Crystal & Symmetry & System & Method & Remark & Result & experiment \\
\hline
CaNi₄In₆ intermetallic & I4̄2m, no. 121 & - & r²SCAN & - & interband part of Im ε(ω) at a photon energy of 0.5 eV 29; interband part of Im ε(ω) at a photon energy of 0.75 eV 25; interband part of Im ε(ω) at a photon energy of 1 eV 26; interband part of Im ε(ω) at a photon energy of 1.25 eV 33; interband part of Im ε(ω) at a photon energy of 1.5 eV 26; interband part of Im ε(ω) at a photon energy of 2 eV 28 & - \\
rubidium rhodium chloride Rb₂RhCl₆ & Fm3̄m, no. 225 & - & r²SCAN+rVV10 & - & D(EF) 0.74 per eV per atom & - \\
Rb₆PtSn intermetallic & Amm2, no. 38 & - & r²SCAN & - & atomic volume 67.1 Å³/atom & - \\
Sr₃AlHO₄(100) surface & I4/mcm, no. 140 & Sr-terminated, with 2 O beneath, from the bulk band edges & r²SCAN & - & conduction band minimum below the vacuum level -1.04 eV & - \\
strontium iron indium oxide Sr₂FeInO₅ & Cmc2₁, no. 36 & - & r²SCAN & - & TMF 502 K; paramagnetic Curie temperature θp -502 K; bandwidth of spin-wave excitations 55 meV; fastest spin-wave speed 28 km/s & - \\
ordered Rb₀.₅Na₀.₅CuF₃ & P4/mmm, no. 123 & - & r²SCAN & - & atomic volume 12.8 Å³/atom & - \\
strontium tungsten oxide Sr₃WO₆ & Fm3̄m, no. 225 & under an applied pressure of 3 GPa & vdW-DF & - & calculated band gap 2.87 eV & - \\
orthorhombic GeS & Pnma, no. 62 & P(S) defect & r²SCAN+rVV10 with HSE06 band edges & - & unpaired electron count at charge 0 1; unpaired electron count at charge -1 0.00 & - \\
SrGa2O4 & P21/c & - & r²SCAN & - & shortest Ga–O bond length 1.83 Å; shortest Sr–O bond length 2.46 Å & - \\
CaMnSnO4 & Imma & at 300 K & r²SCAN+U & - & 100 × F_cubic/F_harmonic at classical thermal displacements 16; percent of heat-carrying phonon scattering due to four-phonon processes 5; Wigner coherence term as a percentage of total κL 7 & - \\
Ca3Au4Al2 & C2/m & - & r²SCAN & - & unscreened Drude plasma energy 4.01 eV; smallest eigenvalue of the unscreened plasma frequency tensor 3.20 eV; lowest plasmon frequency 9.17 eV; plasmonic figure of merit −ε′/ε″ at 633 nm 0.56; solar absorptance at zero transmittance 34 %; visible transmittance T_vis at a film thickness of 10 nm 32 % & - \\
hafnium tantalum niobium carbide HfTa₇Nb₈C₁₆ & P1̄, no. 2 & (103̄) surface plane & r²SCAN & - & WF 3.56 eV & - \\
Au₂Al₃Bi intermetallic & P3̄m1, no. 164 & - & r²SCAN & - & total magnetic moment per atom 0.00 Bohr magnetons per atom & - \\
zinc manganese telluride Zn₄MnTe₅ & Cm, no. 8 & - & r²SCAN+rVV10 and PBEsol+U & - & maximum thickness-shear-mode (TSM) coupling coefficient k² 0.1 %; max. e31,f (clamped film) 0.06 C m⁻²; maximum piezoelectric energy-harvesting figure of merit (FOM) 0.04 GPa & - \\
Ag5Pd3 & P2/m & - & GGA-PBEsol & - & B0 147 GPa & - \\
Ba3(BO3)Br3 & P-1 & - & r²SCAN+rVV10 & - & first-order pressure coefficient of the electronic gap 74.3 meV/GPa; calculated change in band gap per unit volumetric strain -2.71 eV; calculated hydrostatic deformation potential of the lowest direct gap (dE/d ln V) -2.66 eV; bulk modulus 36.4 GPa & - \\
Au₃In₂Ga intermetallic & Cmcm, no. 63 & - & r²SCAN & - & unscreened Drude plasma energy 6.88 eV; smallest eigenvalue of the unscreened plasma frequency tensor 6.52 eV; lowest plasmon frequency 9.68 eV; plasmonic figure of merit −ε′/ε″ at 633 nm 0.87; solar absorptance at zero transmittance 22 %; visible transmittance T_vis at a film thickness of 10 nm 17 % & - \\
Mn₂Zr₂CGe₂ & I4/mmm, no. 139 & - & GGA-PBEsol & - & formation energy per atom -0.66 eV per atom & - \\
barium mercury antimonide BaHg₃Sb & I4mm, no. 107 & - & r²SCAN+rVV10 & - & interband part of Im ε(ω) at a photon energy of 3 eV 13; interband part of Im ε(ω) at a photon energy of 5 eV 5.1 & - \\
Ca2PdZrO6 & R-3 & - & r²SCAN & - & total magnetic moment per atom 0.00 Bohr magnetons per atom & - \\
copper niobium oxide CuNb₃O₈ & P1, no. 1 & - & GGA-PBEsol & - & theoretical density 4.77 g/cm³; energy above the lowest-energy combination of other phases 20 meV atom⁻¹ & - \\
Li₂Au intermetallic & Pnma, no. 62 & - & r²SCAN & - & reflectivity for light of wavelength 450 nm 59 %; reflectivity for light of wavelength 550 nm 65 %; reflectivity for light of wavelength 633 nm 74 %; reflectivity for light of wavelength 650 nm 75 % & - \\
Bi2O2Se & I4/mmm & +1.5% uniaxial strain along [100], other dimensions held & OFR2 & doubtful: the result may have an error that comes from the set-up or the analysis & conduction-band effective mass 0.17 m0 & unstrained Bi2O2Se (body-centred tetragonal, I4/mmm): electron mass = 0.14 m_e (single crystal, in the basal plane, 10 K, ARPES) \\
rubidium lithium plutonium fluoride Rb₃Li₂PuF₉ & P3̄m1, no. 164 & - & r²SCAN+U & - & average atomic basin volume of rubidium from Bader analysis 24.1 Å3; average atomic basin volume of lithium from Bader analysis 3.3 Å3; average atomic basin volume of plutonium from Bader analysis 15.9 Å3; average atomic basin volume of fluorine from Bader analysis 16.1 Å3 & - \\